Calculated properties

Bi4Se3S3 in Pmc21 by r2SCAN+rVV10 => volume 26.6 Å³ per atom
Na4Pa3TaN8 in R-3m by DFT (r2SCAN) => volume 14.6 Å³ per atom
V3NbC4 in Pm-3m, no. 221 by GFN1-xTB (tight binding) => volume 8.8 Å³ per atom
Ga2ZnY3 in I4/mmm, no. 139, +1.5% biaxial strain in the (001) plane by SevenNet-0 (machine-learned potential) => volume 23.4 Å³ per atom
MgLi2GeTe4 in I-4, no. 82 by r2SCAN+rVV10 => volume 30.9 Å³ per atom
Gadox (Gd2O2S) by DFT (r2SCAN) => volume 17.2 Å³ per atom; vs lab value: volume = 17.12 Å³/atom (diffraction)
AuNi2Sr2 in Immm, no. 71 by DFT (r2SCAN) => volume 21.7 Å³ per atom
TiVCAs in P-3m1 by DFT (r2SCAN) => volume 12.5 Å³ per atom